Calculated properties

HSE06 predicts that CdScS2 (R-3m) has a bulk modulus B0 of 44 GPa. SevenNet-l3i5 (machine-learned potential) predicts that Cu7Au (P-6m2) has a bulk modulus B0 of 155 GPa. r2SCAN+rVV10 predicts that Nd3UO6Cl3 (P63/m) has a bulk modulus B0 of 101 GPa. GGA-PBEsol gives SrCa3Zn6Ga2 (R3m) a bulk modulus B0 of 53 GPa. GGA-PBEsol predicts that cubic BaSnO3 (Pm-3m) has a bulk modulus B0 of 151 GPa. Measurements on BaSnO3 (Pm-3m) find a bulk modulus of 145.8 GPa (polycrystal, 95% dense, ultrasonic pulse-echo). r²SCAN gives Ca4ZrN4 (P-1) a bulk modulus B0 of 93 GPa. r2SCAN+U gives AgFe(SO4)2 (C2/m) a bulk modulus B0 of 48 GPa. r2SCAN+U gives CaMn2Si4O12 (P1) a bulk modulus B0 of 110 GPa. GGA-PBEsol predicts that Ta6TiVCo4 (Amm2) has a bulk modulus B0 of 226 GPa. r²SCAN gives PuRhB4 (Pbam) a bulk modulus B0 of 220 GPa. r²SCAN predicts that LiLaTh2N4 (Cmcm) has a bulk modulus B0 of 125 GPa. r²SCAN gives Y2RuSi2 (C2/m) a bulk modulus B0 of 108 GPa. r2SCAN+rVV10 gives TaSbS4 (P2/m) a bulk modulus B0 of 34 GPa. PET-MAD-S 1.6+D3(BJ) (machine-learned potential) gives Sr2ZnNBi (P21/m) a bulk modulus B0 of 47 GPa. r²SCAN gives La3Y4S8 (C2/m) a bulk modulus B0 of 78 GPa. HSE06 predicts that KBaSb (P63/mmc) has a bulk modulus B0 of 24 GPa.